First-principles data

| Formula | Space group | Case | Method | Remark | Result | lab value |
|---|---|---|---|---|---|---|
| Hf3FeRu2 | P4/mmm | - | r2SCAN | - | largest spin moment within a sphere 1.15 μB | - |
| HP-clinoenstatite magnesium metasilicate | - | under biaxial strain of +1% in the (100) plane | rigid-ion Morse (force field) | - | volume 11.2 Å³ per atom | unstrained MgSiO3 (Pbca): volume 10.42 Å³/atom (diffraction) |
| Ag$_3$Al$_2$Ca | Cmmm | - | HSE06 | without LO-TO splitting | highest zone-center phonon 366 cm⁻¹ | - |
| IrPtZnZr (100) surface | I-4m2 | 10.2 Å slab | r2SCAN | - | density of states within about 0.2 eV of the Fermi level 0.567 states/eV per atom | - |
| HfO$_4$V | I4$_1$md | - | r2SCAN | - | magnetic moment 0.17 μB per atom | - |
| CuMg2AlSe4 | I-42m | Si on Al's site | HSE06 | further charges may be stable | transition level above valence band (+1/-1) 2.27 eV; transition level below conduction band (+1/-1) 0.44 eV | - |
| SrMnRuAs2 | I-4m2 | (101) surface, ending in Sr over Ru | r2SCAN | - | work function 2.44 eV | - |
| magnesium hexafluoroantimonate | C2 | - | r2SCAN+rVV10 and r2SCAN | - | strongest Raman line 624 cm-1; strongest Raman line percent of area 36; strongest Raman line efficiency 50 ×10⁻⁹ per cm per sr; total Raman efficiency 140 ×10⁻⁹ per cm per sr; mean electronic permittivity 2.12 | - |
| CsIrTaO6 | Imma | - | r2SCAN | - | electron effective mass 1.50 electron masses | - |
| 2H-tin disulfide | - | at a temperature of 300 K | r2SCAN+rVV10 | - | cubic forces at classical thermal displacements percent of harmonic 16; four phonon percent of heat carrying phonons scattering 4; tunnelling percent of conductivity 1 | - |
| AlLaScZn | F-43m | - | r2SCAN | metallic, and in good metals electrons carry most of the heat | bulk over shear modulus 1.60; longitudinal sound speed 4.78 km/s; transverse sound speed 2.79 km/s; mean sound speed 3.10 km/s; Debye temperature 323 K; minimum lattice thermal conductivity 0.71 W/(m K) | - |
| SrTiO$_3$(110) (Pm-3m) on GdScO$_3$(100) (Pnma) | - | - | r2SCAN+rVV10 | - | work of separation 2.94 J/m²; shortest distance across 1.97 Å; interface dipole 0.288 eV | - |